Simulation summary

With r2SCAN+rVV10, we obtain for LaY3I6 in Cm a volume of 38 A^3/atom. In experiments on ZnF2 (P42/mnm) at ambient pressure, the volume is 11.56 Å³/atom (diffraction). With DFT-LDA, we obtain for rutile zinc(II) fluoride (at p = 3 GPa) a volume of 11 A^3/atom. Calculations on Ba2SnI6 in P-3 with r2SCAN+rVV10 yield a volume of 40 A^3/atom. Calculations on 2H-stannic sulfide in P-3m1 (at p = 1.5 GPa) with PET-MAD-S 1.6+D3(BJ) (machine-learned potential) yield a volume of 22 A^3/atom. Measurements on Sr3SiO (Pnma) find a volume of 25.54 Å³/atom (diffraction). With r2SCAN meta-GGA, we obtain for Sr3SiO in Imma a volume of 26 A^3/atom. Measurements on unstrained BP (F-43m) find a volume of 11.68 Å³/atom (diffraction). Calculations on zinc-blende BP in F-43m (-1.5% biaxial strain in the (001) plane) with r2SCAN meta-GGA yield a volume of 11 A^3/atom. With HSE06 hybrid DFT, we obtain for KTlSe in P4/nmm a volume of 35 A^3/atom. Calculations on BiHg2F7 in Cc with r2SCAN meta-GGA yield a volume of 14 A^3/atom. With r2SCAN+rVV10, we obtain for LiYTe2 in R-3m a volume of 28 A^3/atom. As measured, Nd (P63/mmc) has a volume of 34.18 Å³/atom (diffraction). Calculations on face-centered cubic neodymium (spin-unpolarized) with DFT (PBE) yield a volume of 36 A^3/atom. When AgCl (Fm-3m) is measured, the volume is 21.33 Å³/atom (diffraction). Calculations on rock salt silver monochloride in Fm-3m with r2SCAN meta-GGA yield a volume of 21 A^3/atom. Experiment gives Sr2TiO4 (I4/mmm) at ambient pressure a volume of 13.58 Å³/atom (diffraction). Calculations on Ruddlesden-Popper distrontium titanate in I4/mmm (at p = 8 GPa) with rigid-ion Morse (force field) yield a volume of 13 A^3/atom. With r2SCAN meta-GGA, we obtain for vanadium(IV) oxyfluoride in Fdd2 a volume of 17 A^3/atom. With PET-OMat-S (machine-learned potential), we obtain for GeSi3 in Fmm2 a volume of 22 A^3/atom. Calculations on TiMoAl2 in I4/mmm with DFT (PBE) yield a volume of 16 A^3/atom. Experiment gives VF4 (P21/c) a volume of 12.83 Å³/atom (diffraction). Calculations on vanadium(IV) fluoride in P2_1/c with r2SCAN meta-GGA yield a volume of 13 A^3/atom. As measured, unstrained CaZn2P2 (P-3m1) has a volume of 19.31 Å³/atom (diffraction). Calculations on CaZn2P2 in P-3m1 (uniaxial strain ε = -3% along [0001]) with BLYP yield a volume of 20 A^3/atom. With r2SCAN meta-GGA, we obtain for SrCuF6 in R-3m a volume of 12 A^3/atom. With DFT (PBE), we obtain for PdAuSiSb in P3m1 a volume of 20 A^3/atom. Calculations on AuSbS in Pca2_1 with r2SCAN+D4 yield a volume of 24 A^3/atom. In experiments on unstrained SiO2 (P3221), the volume is 12.56 Å³/atom (298 K, diffraction). Calculations on beta-cristobalite silicon(IV) oxide in I-42d ((110)-plane biaxial strain: -4.5%) with non-SCC DFTB (tight binding) yield a volume of 13 A^3/atom. Calculations on Ba2CrOsO6 in Fm-3m with DFT (PBE) yield a volume of 13 A^3/atom. Calculations on Ba2BiScO5 in I4mm with r2SCAN+rVV10 yield a volume of 16 A^3/atom. In experiments on Ba3SnO (Pm-3m), the volume is 32.34 Å³/atom (diffraction). Calculations on Ba3SnO in I4/mcm with r2SCAN meta-GGA yield a volume of 33 A^3/atom.